Simulation summary

[PBE] yttrium hydroxide [R3c]: volume = 11.5 Å³/atom; vs experiment: Y(OH)3 (P63/m): volume = 8.59 Å³/atom (diffraction)
[PET-OMat-S (machine-learned potential)] CaMg2As2 [P-3m1], at 2 GPa: volume = 22.9 Å³/atom; vs experiment: CaMg2As2 (P-3m1) at ambient pressure: volume = 23.26 Å³/atom (diffraction)
[PET-OMAD-S (machine-learned potential)] B20 cobalt monosilicide [P2_13]: volume = 10.5 Å³/atom
[PBEsol] Mg2MoB6 [P6/mmm]: volume = 9.1 Å³/atom
[Stillinger-Weber (force field)] Zn2STe [P3m1], at 2 GPa: volume = 23.8 Å³/atom
[r²SCAN+U+rVV10] KVWCl6 [P312]: volume = 26.9 Å³/atom
[r2SCAN] Co3Ni [I4/mmm]: volume = 10.7 Å³/atom
[r²SCAN+rVV10] LaCoBe2 [Cmmm]: volume = 17.1 Å³/atom
[r²SCAN+rVV10] Fr2ThI4Br2 [I4/mmm]: volume = 45.1 Å³/atom
[r²SCAN+U] Li3NiCoO5 [P-1]: volume = 7.9 Å³/atom
[r2SCAN] KRh2As2 [I4/mmm]: volume = 21.4 Å³/atom
[PBEsol] D022 niobium trialuminide [I4/mmm]: volume = 15.7 Å³/atom
[r²SCAN+U] iron(II) titanate [Cc]: volume = 10.5 Å³/atom; vs experiment: FeTiO3 (R-3): volume = 10.53 Å³/atom (diffraction)
[PBEsol] gallium nitride, -2% biaxial strain in the (0001) plane: volume = 11.0 Å³/atom; vs experiment: unstrained GaN (P63mc): volume = 11.52 Å³/atom (diffraction)
[r2SCAN] Sr2PdC3 [P4/mmm]: volume = 17.2 Å³/atom
[r2SCAN] LaAlSi2 [P-3m1]: volume = 21.7 Å³/atom; vs experiment: volume = 21.80 Å³/atom (diffraction)
[PBEsol] NbRu2Al [Fm-3m]: volume = 14.4 Å³/atom; vs experiment: volume = 14.43 Å³/atom (diffraction)
[r2SCAN] copper germanium sulfide [Imm2]: volume = 18.4 Å³/atom
[PBEsol] YGaN2 [P3m1], -2.25% biaxial strain in the (11-20) plane: volume = 14.3 Å³/atom
[r²SCAN+U] PbFe2O4 [Ama2]: volume = 15.7 Å³/atom
[AM05] sodium telluride [Fm-3m]: volume = 32.4 Å³/atom; vs experiment: volume = 32.42 Å³/atom (diffraction)
[r²SCAN+rVV10] RbAuSe3 [C2/c]: volume = 30.8 Å³/atom
[r2SCAN] Zr6Ni7Be16 [Fm-3m]: volume = 11.4 Å³/atom
[r2SCAN] rutile-type ruthenium dioxide, +2% biaxial strain in the (001) plane: volume = 10.7 Å³/atom; vs experiment: unstrained RuO2 (P42/mnm): volume = 10.45 Å³/atom (diffraction)
[r2SCAN] K3Ni2F7 [I4/mmm]: volume = 14.0 Å³/atom
[HSE06] monoclinic potassium chlorate [P2_1/m]: volume = 18.1 Å³/atom; vs experiment: volume = 17.05 Å³/atom (diffraction)
[r2SCAN] tetragonal BaTiO3 [P4mm]: volume = 13.0 Å³/atom; vs experiment: volume = 12.86 Å³/atom (diffraction)
[r2SCAN] LaCuSnS3 [P2_1/m]: volume = 22.6 Å³/atom
[PBEsol] Ge3Sn3N8 [R3]: volume = 13.0 Å³/atom
[r2SCAN] CaZnGa [Imm2]: volume = 20.7 Å³/atom
[r2SCAN] K2Sr3O4 [R-3m]: volume = 21.7 Å³/atom
[r2SCAN] PtMoO4 [C2/c]: volume = 13.8 Å³/atom